DFT results

triclinic Cs$_2$Al$_2$O(PO$_4$)$_2$ (space group P$\bar{1}$, no. 2), T = 300 K | DFT (r2SCAN) | volumetric heat capacity at constant volume: 1.66 MJ/(m³ K)
CsInVBr6 (space group P312) | r2SCAN+U+rVV10 | centroid of the occupied V 3d PDOS (E$_{VBM}$ = 0): -0.76 eV | number of 4p electrons per bromine atom in filled states: 5.5 | centroid of the occupied Br 4p PDOS (E$_{VBM}$ = 0): -2.74 eV
orthorhombic SnPbTi$_2$O$_6$ (space group Amm2, no. 38) | DFT-PBEsol | softest optical mode frequency at q = 0 (negative if unstable): 20.16 cm^-1
tetragonal Sr$_2$Pd$_4$Zn$_3$Sn (space group P$\bar{4}$m2, no. 115) | DFT (r2SCAN) | number of 5p electrons per tin atom in filled states: 3.2 | centroid of the occupied Sn 5p PDOS (E$_F$ = 0): -2.99 eV
WO3 (space group Pbcm), O vacancy, site 4d at 0.5 0.74 0.25 | hybrid DFT (HSE06) (remark: further charges may be stable; The perfect crystal gains by a distortion that a defect or a carrier set off in another calculation, so it is probably unstable at 0 K, and these numbers are for the undistorted form) | (+2/+1) level relative to the valence band maximum: 2.80 eV | (+2/+1) level's depth below the conduction band minimum: 0.02 eV | (+1/0) level relative to the valence band maximum: 2.82 eV | donor ionization energy (+1/0): 0.00 eV
tetragonal Cu$_6$NbVSe$_8$ (space group P$\bar{4}$2m, no. 111) | DFT (r2SCAN) | second-order elastic constant C$_{11}$: 81.1 GPa | second-order elastic constant C$_{12}$: 18.0 GPa | second-order elastic constant C$_{13}$: 17.9 GPa | second-order elastic constant C$_{33}$: 80.9 GPa | second-order elastic constant C$_{44}$: 20.3 GPa | second-order elastic constant C$_{66}$: 20.5 GPa
orthorhombic Ba$_2$Se$_3$ (space group Cmc2$_1$, no. 36) | r2SCAN+rVV10 | specific heat capacity at constant volume c$_V$ (T = 298 K): 0.238 J/(g K)
trigonal Y$_2$AlGaW$_2$O$_{12}$ (space group P$\bar{3}$, no. 147) | DFT-PBEsol | formation energy per atom: -2.63 eV atom⁻¹
Nb2Ni2Sn (space group P42/mnm), 119Sn Mössbauer spectrum | DFT (r2SCAN) | isomer shift at Sn nuclei (CaSnO$_3$ or SnO$_2$ standard): 1.42 mm/s | quadrupole splitting ΔE$_Q$ of Sn: -0.97 mm/s | electric field gradient (EFG) V$_{zz}$ at tin nuclei: 11.7 ×10²¹ V/m² | (V$_{xx}$ − V$_{yy}$)/V$_{zz}$ at the Sn site: 0.00
tetragonal Ca$_2$ZnSbN (space group P4/mmm, no. 123) | r2SCAN + SOC (remark: The undoped crystal's own electrons and holes change the coefficient by 10 μV/K or more up to 10²¹ per cm³ at 300 K, up to 10²¹ at 600 K and up to 10²¹ at 900 K, and the second set's often at heavier doping and lower temperature too. Those values hang on the overlap, and on giving electrons and holes the same relaxation time. r2SCAN can close a real gap. HSE06 gives these bands no gap) | Seebeck tensor component S$_{aa}$ at room temperature without doping: -2 μV/K | Seebeck tensor component S$_{aa}$ at 600 K without doping: -7 μV/K | Seebeck tensor component S$_{aa}$ at 900 K without doping: -18 μV/K | intrinsic c-axis thermopower at room temperature: 25 μV/K | intrinsic c-axis thermopower at 600 K: 42 μV/K | intrinsic c-axis thermopower at 900 K: 47 μV/K
YSc3O6 (space group Ia-3), O vacancy, in the growth that favours it most | r2SCAN with HSE06 band edges (remark: further charges may be stable) | charge-state +2 formation energy (E$_F$ at the VB maximum): -6.78 eV | charge-state +1 formation energy (E$_F$ at the VB maximum): -3.56 eV | charge-state 0 formation energy (E$_F$ at the VB maximum): 0.49 eV
tetragonal Zr$_2$Ni (110)/orthorhombic tin monosulfide (100) junction | r2SCAN+rVV10 (remark: this method failed a lab check: work of separation) | interfacial work of separation: 2.61 J m-2
C3H3BrN2O3 (space group P21/m) | r2SCAN+D3(BJ) (remark: doubtful) | hole effective mass (harmonic mean over directions): 2.816 m0
PbI$_2$, sheet, biaxially strained in plane by -1% | WC | VBM depth below vacuum: 6.25 eV
Mn2AlB2 MAB phase (space group Cmmm), +2% uniaxial strain along [100], other dimensions held | hybrid DFT (HSE06) | computed band gap: 0.00 eV; vs experimental value: unstrained Mn2AlB2 (Cmmm): band gap 0 eV (metallic, no gap)
La2MnAgC (space group P4/mmm) | r2SCAN + SOC | local orbital moment on Ag for spin quantisation along the c axis: -0.006 μB | m$_{orb}$(Ag) for M ∥ a: -0.002 μB
tetragonal Ti$_2$Ge (space group I4/mcm, no. 140) | DFT (r2SCAN) | number of 3d electrons per titanium atom in filled states: 2.9 | centroid of the occupied Ti 3d PDOS (E$_F$ = 0): -1.24 eV | number of 4s electrons per germanium atom in filled states: 1.3 | centroid of the occupied Ge 4s PDOS (E$_F$ = 0): -9.20 eV | number of 4p electrons per germanium atom in filled states: 3.2 | centroid of the occupied Ge 4p PDOS (E$_F$ = 0): -3.36 eV
rhombohedral Mg$_2$CdSn$_2$Te$_5$ (space group R3m, no. 160), using the Mg$_2$CdZn$_2$Te$_5$ cell parameters | DFT (r2SCAN) | mean nearest-neighbour (NN) spacing: 2.782 angstrom | ⟨d$_{NN}$⟩ (Sn site, 4-fold coordination): 2.985 angstrom
hexagonal InGaO$_3$ (11$\bar{2}$0)/tetragonal cadmium silicon arsenide (101) | r2SCAN+rVV10 with HSE06 band edges | VBO (film relative to the substrate): -2.69 eV | CBO (film relative to the substrate): -0.85 eV
tetragonal Ba$_3$Ti$_2$S$_7$(001) (space group I4/mmm, no. 139), S-terminated, with Ba beneath | DFT (r2SCAN) | E$_{surf}$: 0.32 J m-2
monoclinic FeP$_5$O$_{15}$ (space group P2$_1$/m, no. 11) | r2SCAN+U+rVV10 | energy above the ground-state hull: 126 meV/atom | mass per unit volume: 2.56 g/cc
rhombohedral Sr$_6$CaZr(BO$_3$)$_6$ (space group R$\bar{3}$, no. 148) | DFT (r2SCAN) | electric field gradient (EFG) V$_{zz}$ at boron nuclei: 2.65 ×10²¹ V/m² | (V$_{xx}$ − V$_{yy}$)/V$_{zz}$ at the B site: 0.37 | magnitude of C$_Q$(B): 2.60 MHz | max. NQR freq. (B): 1.33 MHz
monoclinic C$_{14}$H$_{10}$N$_2$ (space group P2$_1$/c, no. 14) | hybrid DFT (HSE06) | computed smallest valence-to-conduction band separation at the same k-point: 3.35 eV | computed band gap in the presence of spin-orbit coupling: 3.32 eV
tetragonal K$_8$SrTe$_6$ (space group I$\bar{4}$2m, no. 121) | r2SCAN+rVV10 | (V$_{xx}$ − V$_{yy}$)/V$_{zz}$ at the K site: 0.56 | max. NQR freq. (K): 0.580 MHz | electric field gradient (EFG) V$_{zz}$ at strontium nuclei: 5.73 ×10²¹ V/m² | (V$_{xx}$ − V$_{yy}$)/V$_{zz}$ at the Sr site: 0.00